We ran PET-OMat-S (machine-learned potential) on Co3Pb2 (R-3m) (remark: without LO-TO splitting) and found that its ω_max(Γ) is 206 cm-1. When NbRu2Ta (Fm-3m) is calculated with DFT (LDA) (remark: without LO-TO splitting), the ω_max(Γ) is 147 cm-1. When wurtzite BP (P6_3mc) (+2% biaxial strain parallel to (0001)) is calculated with PET-OMAD-S (machine-learned potential) (remark: without LO-TO splitting), the ω_max(Γ) is 760 cm-1. In the lab, unstrained BP (zinc blende, F-43m) shows a highest zone-centre phonon of 794 cm⁻¹ (300 K, Raman scattering). When Hg4Zn4S7Se (P3m1) (-3% uniaxial strain along [0001]) is calculated with PET-OMat-S (machine-learned potential) (remark: without LO-TO splitting), the ω_max(Γ) is 323 cm-1. We ran r2SCAN+rVV10 on CsK3Se2 (Pn-3m) (remark: without LO-TO splitting) and found that its ω_max(Γ) is 134 cm-1. We ran SevenNet-l3i5 (machine-learned potential) on AuCd (P6_3/mmc) (with the lattice vectors of AuSn) (remark: without LO-TO splitting) and found that its ω_max(Γ) is 111 cm-1. When RhCoAl2 (P4/mmm) is calculated with DFT-PBE (remark: without LO-TO splitting), the ω_max(Γ) is 365 cm-1. When hexagonal TiB2 is calculated with DFT-PBEsol (remark: without LO-TO splitting), the ω_max(Γ) is 901 cm-1.